First-principles data

| formula | symmetry | system | method | remark | result | experiment |
|---|---|---|---|---|---|---|
| BeK4As2 | R-3m, No. 166 | - | HSE06+SOC | - | intrinsic Seebeck coefficient along the a axis at 900 K -755 μV K⁻¹; undoped c-axis Seebeck coefficient at 900 K -859 μV K⁻¹ | - |
| Nb3Ti3B4 | Amm2, No. 38 | - | r2SCAN | - | B_0 214 GPa | - |
| Cu3GeTe2 | P63/mmc | - | rev-vdW-DF2 | - | D(E) averaged from about 0.4 eV below to about 0.4 eV above E_F 0.329 states/eV per atom | - |
| SrPdNiGa5 | Imm2 | - | PBEsol | - | formation energy from the elements -0.53 eV per atom | - |
| MnTe2S6(10-1) | C2/m, No. 12 | outermost layer a half layer of S, subsurface a half layer of Te, a half layer of S, a half layer of Mn, a half layer of S, a half layer of Te, a half layer of S and S | r2SCAN+rVV10 | - | directionally averaged tensile surface stress 0.2 N/m | - |
| Rb2SiH2F4 | C2/m, No. 12 | - | r2SCAN | - | B/G ratio 2.09; speed of sound (longitudinal) 3.49 km/s; transverse sound velocity 1.89 km/s; average speed of sound 2.11 km/s; θ_Debye 255 K; κ_L,min 0.67 W/m-K | - |
| CrAlTe4 | P2/m, No. 10 | - | r2SCAN+rVV10 | - | Drude plasma frequency 3.07 eV; √⟨v_F²⟩ 3.93 ×10⁵ m/s; product of resistivity and mean free path 21.7 ×10⁻¹⁶ Ω m²; ω_p,min 2.43 eV; Drude plasma energy (maximum over directions) 3.74 eV; ρλ product along the best axis 15.0 ×10⁻¹⁶ Ω m² | - |
| C2/c SrGa4O7(100) on P3121 Te(10-10) | - | - | r2SCAN+rVV10 with HSE06 band edges | - | valence-band offset (SrGa4O7 minus Te) -3.10 eV; conduction-band offset (SrGa4O7 minus Te) 0.860 eV | - |
| Ti2RuAgAl2 | P-6m2 | - | PBEsol | - | ab-plane ρ × λ 16.32 10⁻¹⁶ Ω m²; product of resistivity and electron mean free path along the c direction 10.73 10⁻¹⁶ Ω m²; ν (Hill average) 0.356; longitudinal wave velocity of the polycrystalline aggregate 5.675 km/s; shear sound speed (polycrystalline) 2.686 km/s; elastic Debye temperature θ_D 363.5 K | - |
| TiNbFe4Sn2 | P4/mmm | double counting: fixed, bands: pbesol, kelvin: 600 | PBEsol+DMFT at 600 K with a fixed double counting, paramagnetic | - | band gap of the paramagnetic state from DMFT 0.0 eV; mass renormalisation factor within DMFT 2.20; DMFT electronic specific heat coefficient per formula unit 47.5 mJ/(mol K²); max. long-lived local moment m_z (DMFT, PM phase) 0.70 Bohr magnetons; largest instantaneous local magnetic moment along one axis from DMFT 1.83 Bohr magnetons | - |
| Zn3WN4 | I-42m | -2% biaxial strain in the (100) plane | r2SCAN | - | theoretical electronic band gap 2.36 eV | unstrained Zn3WN4 (Pmn21): band gap 4.0 eV (powder, diffuse reflectance) |
| AsSe2 | C2 | Se vacancy, site 4c at 0.03 0.28 0.93, in the growth that favours it most | r2SCAN+rVV10 with HSE06 band edges | further charges may be stable; From another starting structure this defect rearranged the whole cell, so a lower form exists, its energies are upper limits, and its levels may be wrong | formation energy in the +2 charge state with the Fermi level at the valence band maximum 0.49 eV; formation energy in the +1 charge state with the Fermi level at the valence band maximum 0.72 eV; formation energy in the 0 charge state with the Fermi level at the valence band maximum 0.64 eV; formation energy in the -1 charge state with the Fermi level at the valence band maximum 1.92 eV; formation energy in the -2 charge state with the Fermi level at the valence band maximum 3.14 eV | - |
| ScLaP2(11-20) | R-3m, No. 166 | 11.9 Å film | HSE03 | doubtful: it includes the strain energy of another functional's geometry | surface energy 1.32 J/m^2 | - |
| laitakarite (Bi4Se3) | R-3m | -1.2% uniaxial strain along [0001] | GFN1-xTB (tight binding) | - | atomic volume 27.4 Å3/atom | unstrained Bi4Se3 (R-3m): volume 30.08 Å³/atom (diffraction) |
| InAg2Mg8 | Imm2, No. 44 | - | r2SCAN | - | elastic stiffness constant C11 96.3 GPa; elastic stiffness constant C12 22.9 GPa; elastic stiffness constant C13 34.4 GPa; elastic stiffness constant C22 73.9 GPa; elastic stiffness constant C23 43.8 GPa; elastic stiffness constant C33 67.4 GPa | - |
| ThMnCsS3 | Cmcm, No. 63 | - | r2SCAN+rVV10 | - | atomic volume 28.0 Å3/atom | - |